With r2SCAN+rVV10, we obtain for SrBi2Mo4O16 (C2/c) a bulk modulus B of 60 GPa.

With N12-SX, we obtain for monoclinic Sr2ZnNAs (010) (P2_1/m) (6.0 Å thick film) a calculated direct gap E_g,dir of 1.373 eV.

With r2SCAN, we obtain for Re6OsPt (P-6m2) a magnetic moment per atom of 0.0 μB/atom.

Calculations on CeRhAs (Pnma) with r2SCAN yield a stiffness matrix element C11 of 113 GPa, a stiffness matrix element C12 of 55.1 GPa, a stiffness matrix element C13 of 72.7 GPa, a stiffness matrix element C22 of 171 GPa, a stiffness matrix element C23 of 150 GPa and a stiffness matrix element C33 of 210 GPa.

With r2SCAN, we obtain for tetragonal Ho2Cu2In (P4/mbm) a zero-point volume expansion of 0.33 % of volume, a volume V at room temperature of 20.76 Å3/atom, a ρ(300 K) of 9.15 g/cm^3, a B_static of 80 GPa, a B(0 K) of 79 GPa and a B(300 K) of 77 GPa.

Calculations on cubic TiFeZn4 (F-43m) with r2SCAN yield a heat of formation of -0.1 eV atom⁻¹.

Calculations on 3R-WSe2 (carriers: electrons) with full matrix elements in PBEsol, on HSE06's bands (remark: not converged) yield an electron mobility calculated with full electron–phonon matrix elements of 900 cm² V⁻¹ s⁻¹.

With r2SCAN+U+rVV10, we obtain for CsLiMoBr6 (C2) a magnetic moment per atom of 0.2 μB/atom.

With r2SCAN, we obtain for ZrAuGe2 (P4/nmm) an orbital-resolved DOS at E_F for Zr 4d (eV⁻¹ per Zr atom) of 0.72, an orbital-resolved DOS at E_F for Au 5d (eV⁻¹ per Au atom) of 0.14, an orbital-resolved DOS at E_F for Ge 4s (eV⁻¹ per Ge atom) of 0.023 and an orbital-resolved DOS at E_F for Ge 4p (eV⁻¹ per Ge atom) of 0.27.

Calculations on hexagonal CsCrF4 (P-62m) with PBEsol+DMFT at 600 K yield a magnetic-ion share of the DMFT DOS at the gap edge where that share is smaller (0 if gapless or if a wide band sets the gap) of 90 %.

With r2SCAN, we obtain for tetragonal Zr3Ru2Au (P4/mmm) a reflectance (λ = 450 nm) of 46 %, a reflectance (λ = 550 nm) of 51 %, a reflectance (λ = 633 nm) of 54 % and a reflectance (λ = 650 nm) of 55 %.

With HSE06, we obtain for tetragonal TiV (001) (P4/nmm) (19.3 Å thick film) a DOS near E_F (about ±0.2 eV) of 1.125 states/eV per atom.

Calculations on monoclinic Na2InUCl8 (P2/m) with r2SCAN+U shifted to the HSE06 gap yield a calculated optical absorption onset relative to E_g of 0.16 eV, a photon energy hν at the 10 per micron onset of direct absorption of 3.80 eV, an absorption coefficient at 589 nm from direct transitions of 0.66 per μm and an ideal solar cell efficiency η (thickness L = 0.5 μm, direct absorption) of 14.6 %.

With r2SCAN, we obtain for tetragonal BeSnSb2 (I-42d) (remark: without LO-TO splitting) a highest optical phonon frequency at Γ of 484 cm^-1.

Calculations on Al3PAsSb (Imm2) with PBEsol (remark: doubtful) yield a CBM effective mass of 0.33 m₀.

With r2SCAN, we obtain for orthorhombic YNbNi2Sn2 (Pmn2_1) a number of electrons in occupied 4d states per Y atom of 2.3, an occupied Y 4d band center relative to the valence band maximum of -1.98 eV, a number of electrons in occupied 4d states per Nb atom of 4.3, an occupied Nb 4d band center relative to the valence band maximum of -2.08 eV, a number of electrons in occupied 3d states per Ni atom of 8.8 and an occupied Ni 3d band center relative to the valence band maximum of -1.98 eV.

Calculations on orthorhombic ScIrGe (Pnma) with r2SCAN yield an average Bader volume of Sc of 10.6 Å³, an average Bader volume of Ir of 23.3 Å³ and an average Bader volume of Ge of 16.0 Å³.

With r2SCAN, we obtain for YRh3As (I4mm) a number of electrons in occupied 4p states per As atom of 3.4 and a barycentre of the filled part of the As 4p band referenced to the Fermi energy of -4.83 eV.

Calculations on rhombohedral Y5Hf3N8 (R-3m) with r2SCAN yield a N(E_F) including spin-orbit coupling of 0.20 per eV per atom and an E_coh (SOC) of 6.77 eV atom⁻¹.

With r2SCAN+rVV10 with HSE06 band edges, we obtain for I_O in laurionite-type Ba(OH)I a (0/-) CTL above the VBM of 2.80 eV and a (0/-) CTL below the CBM of 2.47 eV.

Calculations on orthorhombic KTlSe3 (Cmc2_1) with HSE06 yield a calculated electronic band gap of 1.0 eV.

Calculations on tetragonal Th4MnFe3Si4 (001) (P-42m) with r2SCAN yield an E_surf of 0.6 J m-2.

Calculations on orthorhombic N (C222_1) with vdW-DF3-opt1 (remark: without LO-TO splitting) yield a highest optical phonon frequency at Γ of 2371 cm^-1. In experiments on N2 (Pa-3), the highest zone-centre phonon is 2328 cm⁻¹ (Raman).

Calculations on Y5Sc4Rh4 (I4/m) with r2SCAN yield a bare intraband plasma frequency ħω_p of 1.88 eV, a lowest of the three principal unscreened plasma energies of 1.65 eV, an energy of the lowest plasmon mode of 12.41 eV, a −ε_1/ε_2 at 633 nm of 0.01, a total solar absorptance of an opaque surface of 45 % and a luminous transmittance T_lum for a 10 nm thin film of 29 %.